Simulation summary

Formula & Symmetry & Case & Functional & V/N [Å³ per atom] & lab value \\
\hline
K$_3$Hg$_2$IrO$_6$ & C2/m, monoclinic & - & r2SCAN & 15.1 & - \\
CuSn2As3 & Cc & - & r2SCAN & 25.6 & - \\
NaPtIO$_6$ & P$\bar{3}$1c, trigonal & - & r2SCAN & 13.1 & - \\
NaTl$_3$Fe$_2$Cl$_8$ & C2, monoclinic & - & r2SCAN+U+rVV10 & 27.7 & - \\
Cu4P & I-42m & - & r2SCAN & 12.8 & - \\
Ca2ScPd4Sn3 & P-4m2 & - & r2SCAN & 22.2 & - \\
MgGeAs$_2$ & Pna2$_1$, orthorhombic & - & PBEsol & 24.7 & - \\
CrSi & P213 & +1.5% biaxial strain in the (110) plane & r2SCAN & 12.1 & unstrained CrSi (P213): volume = 12.33 Å³/atom (diffraction) \\
Pd$_4$Sb & P$\bar{1}$, triclinic & - & r2SCAN & 16.1 & - \\
Sc$_6$Ga$_2$O & Fm$\bar{3}$m, cubic & - & r2SCAN & 18.6 & - \\
CaAuZn2Si & I4mm & -2.4% uniaxial strain along [100] & HSE06 & 18.9 & - \\
La6Sn3O2 & I4/mmm & - & PBEsol & 28.1 & - \\